Crystal; Space group; Case; Functional; Calculated band gap [eV]; observed
VSe2; R-3m; -; HSE; 0.00; -
kamiokite (Fe2Mo3O8); -; -; HSEsol; 1.86; band gap = 1.08 eV (300 K, ellipsometry)
monoclinic Na3AlCr2S6; #12; -; r²SCAN; 2.00; -
HfNbC2; R3m; -; MS2; 0.00; -
tetragonal CaPbTe2; #141; -; HSE; 1.90; -
tetragonal AgCuHgGeSe4; #82; -; HSE06+D3; 0.56; -
rhombohedral bismuth antimonide; #160; -; HSE; 0.06; -
tetragonal V2MnGeN; #140; -; r²SCAN; 0.00; -
hexagonal WC; P-6m2; +0.75% biaxial strain in the (11-20) plane; GGA-PBEsol; 0.00; unstrained WC (P-6m2): band gap = 0 eV (a metal, no gap)
Ag6Si2O7; C2/m; -; HSE; 1.46; -
triclinic C19Cr2Fe3O19Sb2; #2; -1% uniaxial strain along [010]; r2SCAN+rVV10; 1.87; -
trigonal Sr2YO3; #164; P-3m1 order with 33% unlike pairs; HISS+SOC; 0.00; -